Computed values

[AM05] Cd₅Se₃Te₂ in R3m, No. 160, (010) surface plane, 8.8 Å film (remark: doubtful: it includes the strain energy of another functional's geometry): specific surface energy = 0.27 J m⁻²
[r2SCAN + spin-orbit coupling] CdAg₂SiTeSe₃ in Cm, No. 8 (remark: The undoped crystal's own electrons and holes change the coefficient by 10 μV/K or more up to 10¹⁸ per cm³ at 600 K and up to 10¹⁹ at 900 K, and the second set's often at heavier doping and lower temperature too. Those values, of which some even have their sign reversed, hang on the gap, and on giving electrons and holes the same relaxation time. r2SCAN usually makes a gap too narrow. HSE06 gives these bands a gap of 1.20 eV): electrical conductivity per relaxation time σ/τ of the undoped material at 600 K = 0.0076 ×10¹⁸ per Ω m s, electrical conductivity per relaxation time σ/τ of the undoped material at 900 K = 0.12 ×10¹⁸ per Ω m s
[r2SCAN+rVV10] CoLa₄Sb₂ in I4/mmm, No. 139: R(450 nm) = 40 %, R(550 nm) = 40 %, R(633 nm) = 40 %, R(650 nm) = 40 %
[r2SCAN meta-GGA] OsUCsO₆ in Imma, No. 74: electron density-of-states effective mass = 4.5 m0, effective DOS Nc (T = 300 K) = 2.4e+20 cm⁻³, gap to the next-higher conduction band in the same spin channel = 0.13 eV, effective mass (holes) = 1.0 m0, DOS effective mass m*_DOS (holes) = 4.7 m0, effective density of states in the valence band at 300 K = 2.5e+20 cm⁻³
[N12] Ir₃FeHf₂ in Cmmm, No. 65, -0.75% uniaxial strain along [001]: atomic volume = 15.3 A^3/atom
[r2SCAN meta-GGA] Chevrel-phase CeMo6Se8 in R-3: electric field gradient (EFG) Vzz at molybdenum nuclei = -3.19 ×10²¹ V/m², asymmetry parameter η of the Mo EFG tensor = 0.41, Mo quadrupolar coupling magnitude = 1.70 MHz, highest pure quadrupole resonance frequency of molybdenum = 0.494 MHz
[DFT (PBEsol)] Ba2HoTaO6 in Fm-3m, (110) surface, 5.9 Å film: maximum spin magnetic moment on a single atom = 3.776 Bohr magnetons
[r2SCAN meta-GGA] MgHg₆S₂Se₅ in R3m, No. 160: formation energy = -0.41 eV per atom
[r2SCAN meta-GGA] Ni₂CoV in P4/mmm, No. 123: magnetic moment on the vanadium atom = 0.87 Bohr magnetons, magnetic moment on the cobalt atom = -0.99 Bohr magnetons
[r2SCAN with hybrid band edges] amorphous Ti0.9Sc0.1O1.95 on GaAs (remark: a learned potential made the glass; this method failed its lab check): band offset VBM(GaAs) − VBM(Ti₀.₉Sc₀.₁O₁.₉₅) = 2.881 eV
[r2SCAN+rVV10 shifted to the HSE06 gap] VYSeS₃ in P-1, No. 2: refractive index extrapolated to infinite wavelength = 2.66, high-frequency dielectric constant ε∞ = 7.09, n at 589 nm = 3.16, long-wavelength birefringence = 0.317, double refraction for 589 nm light = 0.668, photon energy hν at the 1 per micron onset of direct absorption = 2.11 eV
[r2SCAN meta-GGA] Na2H2Te in C2/c: atomic volume = 20.0 A^3/atom
[r2SCAN+U] NbPuO₄ in C2/c, No. 15: atomic volume = 13.2 A^3/atom
[r2SCAN meta-GGA] L12 Pd₃Sc in Pm-3m, No. 221: atomic volume = 15.7 A^3/atom; vs observed: volume = 15.50 Å³/atom (diffraction)
[r2SCAN+rVV10 shifted to the HSE06 gap] yttrium trichloride (YCl₃) in P-31c, No. 163: refractive index extrapolated to infinite wavelength = 1.73, high-frequency dielectric constant ε∞ = 2.98, n at 589 nm = 1.75, long-wavelength birefringence = 0.029, double refraction for 589 nm light = 0.031, Abbe coefficient = 38
[r2SCAN meta-GGA] Zn₂Au₂AgCa in P-3m1, No. 164: R(450 nm) = 73 %, R(550 nm) = 72 %, R(633 nm) = 71 %, R(650 nm) = 71 %